* rhombohedral Ba7Ca2Mn5O20 (R-3m, rhombohedral): r2SCAN+U (remark: has imaginary modes; without LO-TO splitting) highest zone-center phonon 882 cm-1
* rhombohedral SrAl2As2O7 (R-3c, rhombohedral): r2SCAN shear modulus 29 GPa, Young's modulus 78 GPa
* monoclinic Cd2GaF7 (P21/c, monoclinic): DD-r2SCANH with spin-orbit coupling theoretical band gap 8.4 eV
* orthorhombic Au2SnBi (Pmmn, orthorhombic): r2SCAN density 12.30 g/cm³, mean distance to the nearest neighbour 2.861 Å, lattice constant a 4.409 Å, lattice constant b 5.589 Å, lattice constant c 7.907 Å, shortest distance from Au to another atom 2.789 Å
* orthorhombic Sr2IrO3 (Immm, orthorhombic): r2SCAN theoretical band gap 0.0 eV
* rhombohedral SrNi2(PO4)2 (R-3, rhombohedral): r2SCAN+U mean Bader basin volume (Sr) 17.5 Å³, mean Bader basin volume (Ni) 8.3 Å³, mean Bader basin volume (P) 2.8 Å³, mean Bader basin volume (O) 13.3 Å³
* cubic Sc4Ge3 (I-43d, cubic): r2SCAN states at the Fermi level per eV per atom of its element (Sc 3d) 0.18, states at the Fermi level per eV per atom of its element (Ge 4s) 0.001, states at the Fermi level per eV per atom of its element (Ge 4p) 0.008
* monoclinic Tl2Te3 (Cc, monoclinic): OFR2 formation energy -0.2 eV/atom [experimental value: Tl2Te3 (C2/c): formation enthalpy = -90.2 kJ/mol (at 298 K, by electromotive force measurements)]